Computed values

fluorite CaF$_{2}$, Ca vacancy
functional: hybrid DFT (HSE06)
emission width at 300 K (electron capture at charge -1): 1.17 eV

Pd$_{5}$Ag (Pmmn, No. 59)
functional: DFT (r2SCAN)
plasma frequency: 4.99 eV
rms Fermi velocity: 3.68 ×10⁵ m/s
resistivity times mean free path: 10.1 ×10⁻¹⁶ Ω m²
lowest plasma frequency: 4.92 eV
highest plasma frequency: 5.03 eV
resistivity times mean free path along best axis: 9.91 ×10⁻¹⁶ Ω m²

Y$_{2}$Zr$_{2}$N$_{3}$ (P-1, No. 2), neutral Zr antisite on the Y site, 35-atom supercell, referenced to the pure elements
functional: DFT-PBEsol
formation energy: -0.11 eV

MgSiF$_{6}$ (R-3, No. 148)
functional: DFT-PBEsol
remark: without LO-TO splitting
highest zone-center phonon frequency: 711 cm-1

Na4Ni3MnO8 (C2/m)
functional: r2SCAN+U
hole mass (along b): 1.4 m_e
hole mass (along a): 1.7 m_e

CaCoPdSi$_{2}$ (I-4m2, No. 119)
functional: DFT (r2SCAN)
quadrupole coupling size (Co): 15.4 MHz
highest NQR line (Co): 3.30 MHz
field gradient Vzz (Pd): 1.69 ×10²¹ V/m²
field gradient's asymmetry (Pd): 0.02
quadrupole coupling size (Pd): 27.0 MHz
highest NQR line (Pd): 8.11 MHz

HfCoIn (Cmcm, No. 63)
functional: DFT (r2SCAN)
mean field temperature: 451 K
Curie Weiss temperature: 178 K
magnon bandwidth: 361 meV

YNi$_{4}$Ag (F-43m, No. 216)
functional: DFT (r2SCAN)
volume: 13.8 Å³/atom

NaCl-type CdS, interstitial H atom, under the most favorable growth conditions for the defect
functional: r2SCAN with HSE06 band edges
formation energy with Fermi level at valence band top (charge +1): 0.35 eV
formation energy with Fermi level at valence band top (charge 0): 1.59 eV

Zr$_{3}$GeO$_{8}$ (I-42m, No. 121), substitutional Gd on the Zr site, position 2a, x/a = 0, y/b = 0, z/c = 0
functional: r2SCAN with HSE06 band edges
zero phonon line (electron capture at charge 0): 5.06 eV
relaxation energy (electron capture at charge 0): 1.36 eV
mean phonon energy (electron capture at charge 0): 53 meV
lower bound on the Huang Rhys factor (electron capture at charge 0): 25.6
classical barrier to nonradiative capture (electron capture at charge 0): 2.51 eV
emission peak if radiative (electron capture at charge 0): 3.70 eV

Hg3SnTe2Cl6 (C2/m)
functional: r2SCAN+rVV10
field gradient Vzz (Sn): -1.49 ×10²¹ V/m²
field gradient's asymmetry (Sn): 0.28
field gradient Vzz (Te): -28.6 ×10²¹ V/m²
field gradient's asymmetry (Te): 0.64

CsAuTl (P2$_{1}$/c, No. 14)
functional: DFT (r2SCAN)
field gradient Vzz (Cs): 2.65 ×10²¹ V/m²
field gradient's asymmetry (Cs): 0.35
quadrupole coupling size (Cs): 0.219 MHz
highest NQR line (Cs): 0.046 MHz
field gradient Vzz (Tl): -17.0 ×10²¹ V/m²
field gradient's asymmetry (Tl): 0.84

PaU$_{3}$S$_{4}$ (R-3m, No. 166)
functional: DFT (r2SCAN)
magnetisation: 0.60 T
spin polarisation at Fermi level: 20 %

tetragonal CdP$_{2}$
functional: hybrid DFT (HSE06)
computed band gap: 2.14 eV
measured: band gap = 2.02 eV (single crystal, 293 K)

Mg$_{2}$TlSn$_{2}$As$_{5}$ (P1, No. 1)
functional: hybrid DFT (HSE06)
computed band gap: 0.67 eV

Tl2RuCl2Br4 (C2/m, no. 12), (1 1 0)-oriented surface, 11.3 Å thick film
functional: hybrid DFT (HSE06)
computed band gap: 1.22 eV